{"formula": "orthorhombic palladium disulfide", "xc": "r2SCAN+rVV10", "enthalpy of formation [eV per atom]": -0.34, "measured": "formation enthalpy = -81 kJ/mol (298 K, thermochemical tables)"}
{"formula": "lithium cobalt sulfide (LiCo5S8)", "sg": "F-43m", "xc": "r2SCAN", "average volume of lithium atoms by Bader partitioning [Å^3]": 3.3, "average volume of cobalt atoms by Bader partitioning [Å^3]": 9.9, "average volume of sulfur atoms by Bader partitioning [Å^3]": 20.3}